FeBiO3 (R3c, hexagonal axes, 30 atoms per cell, 296 K, diffraction) | lab-measured | unit cell volume 370.9 Å³
Pr5Si3N9 (Cmce, Z = 8, 293 K, diffraction) | lab-measured | unit cell volume 1864 Å³